crystal  symmetry  system  theory  result  experimental value
Y4Au3Li  P4/mmm  -1.2% biaxial strain in the (001) plane  r2SCAN  electronic density of states near the Fermi level (within about 0.2 eV) 0.566 states/eV per atom; E(ε) − E(0) 2.469 meV atom⁻¹; average in-plane stress (tensile positive) -1.517 GPa  -
InPS4  I-4  -  HSEsol  calculated minimum vertical gap between the valence and conduction bands 3.63 eV; calculated E_g (with SOC) 3.50 eV; density 3.17 g/cm3; E_hull (compound itself excluded from the hull) -9 meV atom⁻¹  band gap 3.44 eV, density 3.177 g/cm³ (tetragonal, calculated from X-ray cell)
Sr3GeN3  R-3  (0001) surface plane, terminated by 3 Sr over Ge, from the bulk band edges  HSE06  valence band maximum below the vacuum level 2.92 eV  -
Rb4KCuSb2  R-3m  -  r²SCAN+rVV10  m_e* 0.22 m_0  -